Computed values

3R-AgInO2, -3% biaxial strain in the (11-20) plane; DFT (LDA); electron band mass 0.33 mₑ
Ti3Rh [Immm]; DFT-r2SCAN; L* (CIELAB colour) 81; colour parameter a* 1; b* 7; CIELAB chroma C* 8
Zr3BrCl7 [No. 156]; r2SCAN+rVV10; electron density-of-states effective mass 7.3 mₑ; effective conduction band density of states (300 K) 4.9e+20 cm^-3; CB1–CB2 separation within the CBM spin channel 0.05 eV; hole density-of-states effective mass 22 mₑ; valence band effective density of states N_v at 300 K 2.6e+21 cm^-3; VB1–VB2 splitting in the spin channel of the VBM 0.04 eV
VCr2Pd9 [No. 123]; DFT-r2SCAN (remark: metallic, and in good metals electrons carry most of the heat); Pugh's ductility index (B/G) 2.62; longitudinal sound velocity 4.96 km/s; sound velocity v_T (shear mode) 2.49 km/s; average sound speed v_avg 2.80 km/s; Debye temperature 340 K; κ_min 0.92 W/m-K
Ti3Sb [No. 223]; DFT-r2SCAN; phonon cut-off frequency ν_max 275 1/cm; phonon band centre 183 1/cm; Debye temperature from the mean phonon frequency 351 K; largest phonon band gap 13 1/cm; zero-point energy 34.0 meV/atom; constant-volume specific heat (Cv, 298 K) 0.351 kJ/(kg K) [lab value: Debye temperature = 251 K (polycrystal, calorimetric, T³ term of the low-temperature heat capacity)]
LiTaPtHg [No. 216]; DFT-PBEsol; lowest ω_opt(Γ) (< 0 if imaginary) 125.3 1/cm; mean electronic dielectric constant ε_∞ 22.28; static refractive index n(0) averaged over directions 4.721; signed birefringence (n_ε − n_ω) 0.000
amorphous Ge36Se50Si14; r2SCAN+rVV10 (remark: a learned potential made the glass; this method failed its lab check; its conductivities tend to be low); Allen-Feldman thermal conductivity at 600 K 0.189 W/m-K
Sc2InYN4 [No. 99]; DFT-HSE06; heat of formation -1.43 eV atom⁻¹
Al7BN8 [No. 8], phosphorus dopant on an aluminum site, site 4b at 0.26 0.25 0.51, in the growth that favours it most; r2SCAN with HSE06 band edges (remark: further charges may be stable); formation energy at the VBM for charge state +2 -5.38 eV; formation energy at the VBM for charge state -2 11.78 eV
amorphous ZrOxNy (N/(N+O) = 0.5); r2SCAN+rVV10 (remark: a learned potential made the glass); constant-volume specific heat (harmonic approximation, 500 K) 0.503 kJ/(kg K); constant-volume specific heat (harmonic approximation, 600 K) 0.520 kJ/(kg K)
CaVP4O12 [C2/c]; r2SCAN+U; absolute value of eQV_zz/h at the vanadium nucleus 2.20 MHz; maximum vanadium nuclear quadrupole resonance (NQR) frequency 0.468 MHz
ε-Fe3C; DFT-PBEsol; ω_p for majority-spin electrons 3.2 eV; majority-spin electronic density of states N_↑(E_F) 0.32 per eV per atom; e–ph coupling parameter λ_maj of majority-spin electrons 0.28; majority-spin transport electron-phonon coupling constant 0.29; Drude plasma energy ħω_p in the minority-spin channel 2.7 eV; density of states at the Fermi energy in the minority spin channel 0.56 per eV per atom
LiCuGa2O4 [No. 4]; DFT-HSE06; calculated lowest direct bandgap 1.51 eV; calculated band gap including spin-orbit coupling 1.43 eV; density ρ 4.98 g/cc; ΔE vs. competing phases 69 meV/atom
Fe2PdPt [No. 65]; DFT-r2SCAN; V_zz at the Fe nucleus 3.43 ×10²¹ V/m²; η of the EFG at Fe 0.04; V_zz at the Pd nucleus 3.65 ×10²¹ V/m²; η of the EFG at Pd 0.96; absolute value of eQV_zz/h at the palladium nucleus 58.2 MHz; maximum palladium nuclear quadrupole resonance (NQR) frequency 15.5 MHz
bixbyite Y2O3, pair made of a hafnium dopant on an yttrium site and the hydrogen interstitial; PBE0; pair binding energy ((Hf(Y)–H(i))^{••} from Hf(Y)^{•} + H(i)^{•}, positive if bound) -0.32 eV; pair binding energy ((Hf(Y)–H(i))^{×} from Hf(Y)^{•} + H(i)′, positive if bound) 0.33 eV; pair binding energy ((Hf(Y)–H(i))′ from Hf(Y)^{×} + H(i)′, positive if bound) 0.16 eV
BaYZn2Ge2 [No. 164]; MACE-MPA-0 (machine-learned potential); elastic tensor component C44 33.66 GPa; Poisson's ratio (Hill) 0.240; longitudinal sound velocity v_l (polycrystalline) 4.058 km/s; polycrystalline transverse sound velocity 2.374 km/s; Debye temperature from elastic wave velocities 272.4 K